Task: estimate the PBEsol+DMFT result for the Mg-Hf-Pd compound MgHfPd2 (space group Cmmm).
Answer: γ_el 5.484 mJ/(mol K²)

Q: What does PBEsol+DMFT give for Ba6Ni5S15 (barium nickel sulfide) (space group R32)?
A: The γ_el is 47.79 mJ/(mol K²).

Q: What does PBEsol+DMFT give for niobium disulfide (NbS2) (space group R-3m) (biaxially strained by +1.2% in the (0001) plane)?
A: The γ_el is 5.640 mJ/(mol K²).
Experiment gives NbS2 (P63/mmc) a Sommerfeld coefficient of 18.39 mJ/(mol K²) (below 10 K, from the heat capacity, on a polycrystal).

Q: What does PBEsol+DMFT give for the Co-Pt-Ni compound Co2Pt3Ni2 (space group R3m)?
A: The γ_el is 122.85 mJ/(mol K²).

Task: estimate the PBEsol+DMFT result for a (110) slab of Ti-Fe-Pd compound Ti3Fe2Pd (space group P4/mmm) (t_film = 4.1 Å).
Answer: γ_el 17.940 mJ/(mol K²)

Q: What does PBEsol+DMFT give for Z-phase TaCrN (space group P4/nmm)?
A: The γ_el is 2.646 mJ/(mol K²).

Q: What does PBEsol+DMFT give for the (001) surface of Ir2Rh (space group Immm) (4.0 Å film)?
A: The γ_el is 21.933 mJ/(mol K²).

Task: estimate the PBEsol+DMFT result for RuCo2AlC (space group P4/mmm).
Answer: γ_el 13.400 mJ/(mol K²)